According to r2SCAN meta-GGA, Be2Hg2ZnS5 (space group I-4m2) (-2.4% uniaxial strain along [110]) has a minimum optical phonon frequency ω_min at the Γ point (imaginary modes negative) of 17.74 cm^-1, an average electronic part of the relative permittivity of 6.544 and a static refractive index n(0) averaged over directions of 2.558.
According to CAM-B3LYP, monoclinic Cu2GeS3 (space group Cc) (on the r2SCAN structure) has a calculated minimum direct band gap of 3.79 eV. When it is measured, the band gap is 1.59 eV (exciton photoluminescence).
According to r2SCAN+rVV10, LaAsTe (space group Pnma) has an E_above_hull of 0.0 meV atom⁻¹, a cohesive energy of 4.79 eV per atom, a D_calc of 6.64 g/cm3 and an E_form (SOC) of -1.520 eV per atom.
According to r2SCAN with HSE06 band edges, Mg vacancy in Li4Ca2MgSi2N6 (space group C2/m) has a (2-/-) charge transition level above the VBM of 1.57 eV and a (2-/-) charge transition level below the CBM of 3.02 eV.
According to r2SCAN+rVV10, HfVTe (space group P4/nmm) has a maximum atomic magnetic moment μ_max of 1.98 μB, a magnetisation μ_0M of 0.00 T and a magnitude of the spin polarisation of the Fermi-level density of states of 0.00 %.
According to r2SCAN+rVV10, Cs2ZnS2 (space group Ibam) has a calculated band gap of 3.2 eV.
At the vdW-DF-cx level, Nb3Se4 (space group P63/m) shows a ΔH_f of -0.9 eV per atom.
At the r2SCAN meta-GGA level, C54 RuAl2 shows a net magnetic moment μ of 0.0 μB/atom.
According to r2SCAN meta-GGA, Ca2Mg2PuN4 (space group C2/m) has a hole effective mass along [010] of 0.76 m0, a hole effective mass along a direction 19° from [101] of 10 m0 and a hole effective mass along a direction 3° from [10−1] of 16 m0.
According to r2SCAN+rVV10, Mg2NiO3 (space group Immm) has a ΔH_f of -2.4 eV per atom.
According to r2SCAN meta-GGA, Ni5Sn3 (space group C2/c) has a number of 3d electrons per nickel atom in filled states of 9.0, an occupied Ni 3d band centre relative to E_F of -1.92 eV, a number of 5s electrons per tin atom in filled states of 1.4, an occupied Sn 5s band centre relative to E_F of -8.29 eV, a number of 5p electrons per tin atom in filled states of 2.9 and an occupied Sn 5p band centre relative to E_F of -4.08 eV.
At the HSE06 hybrid DFT level, Sr2SnS3F2 (space group Pnma) shows a calculated band gap of 3.3 eV. When Sr2SnS3F2 (orthorhombic) is measured, the band gap is 3.06 eV.
At the r2SCAN with HSE06 band edges level, a Se-on-As substitution in rhodium diarsenide (RhAs2) (space group P21/c) (site 4e at 0.34 0.63 0.13) (remark: further charges may be stable) shows a (0/+) charge transition level above the VBM of 0.71 eV and a (0/+) charge transition level below the CBM of 0.01 eV.
At the r2SCAN with HSE06 band edges level, an In-on-Ga substitution in monoclinic gallium sesquioxide (site 4i at 0.34 0 0.19, in the growth that favours it most) shows an E_f(q = 0, E_F = E_VBM) of 0.41 eV.
At the mTASK level, La2Au3AlSn4 (space group P-4m2) shows a reflectivity at 589 nm of 56.08 %, a refractive index at 589 nm of 3.305, a k (589 nm) of 3.401, a refractive index at 193 nm of 1.178 and a k (193 nm) of 1.927.
At the HSE06 hybrid DFT level, RuPS (space group P21/c) shows a calculated minimum direct band gap of 1.82 eV and a calculated SOC-corrected band gap of 1.23 eV.